DFT results

Task: estimate the DFT (PBEsol) result for defect chalcopyrite zinc gallium selenide.
Answer: bulk modulus 43 GPa
When ZnGa2Se4 (defect stannite, I-42m) is measured, the bulk modulus is 47 GPa (powder, 300 K, high-pressure X-ray diffraction).

Task: estimate the DFT (PBEsol) result for LaLuSbTe in R3m.
Answer: bulk modulus 64 GPa

Task: estimate the r2SCAN meta-GGA result for TiTaFe4SnGe in No. 123.
Answer: bulk modulus 149 GPa

Task: estimate the r2SCAN meta-GGA result for stishovite (SiO2) in P42/mnm.
Answer: bulk modulus 310 GPa
Experimentally, it has a bulk modulus of 302 GPa (rutile-type (stishovite), ultrasonic interferometry).